compound	symmetry	functional	remark	formation energy per atom [eV atom⁻¹]	observed
Sc4Zr9S24	C2/m	r2SCAN+rVV10	-	-1.88	-
monoclinic Ag2 Bi2 Ca2 S3 Se3	Pm	r2SCAN	-	-0.98	-
monoclinic Ag8 Mg2 Sn1	C2/m	r2SCAN	-	-0.07	-
tetragonal Fe2 Pd1 Ru9	P4/mmm	rMS-RPBEl	doubtful: it includes the strain energy of another functional's geometry	0.18	-
orthorhombic Al1 H4 K1	Pnma	r2SCAN	-	-0.27	formation enthalpy -183.7 kJ/mol (single crystal, 298 K)
tetragonal Co1 H2 Li2	I4/mmm	r2SCAN+rVV10	-	-0.18	-
trigonal Be1 Ni2 Si2	P3̄m1	r2SCAN	-	-0.47	-
zinc-blende GaN	-	LDA	-	-0.76	GaN (P63mc): formation enthalpy -100 kJ/mol, or -0.54 eV/atom
monoclinic Cu5 Li2 S5	C2	r2SCAN	-	-0.56	-
ScHfAu4	C2/m	optB88-vdW	doubtful: it includes the strain energy of another functional's geometry	-0.80	-
tetragonal Nb1 O3 Sr1	P4/mbm	r2SCAN	-	-3.10	-
tetragonal Mn1 Pd2 Pt1	P4/mmm	SevenNet-l3i5 (machine-learned potential)	-	-0.29	-
orthorhombic Cr1 Ir1 Te1	Cmcm	SCAN+rVV10	-	-0.23	-
HfIrSi	Pnma	MACE-MPA-0 (machine-learned potential)	-	-1.11	-
monoclinic Br2 Hg1 I2 Pb1	C2/m	LDA	-	-0.89	-
rhombohedral F6 Re1 Sr1	R3̄	r2SCAN+rVV10	doubtful: it includes the strain energy of another functional's geometry	-3.02	-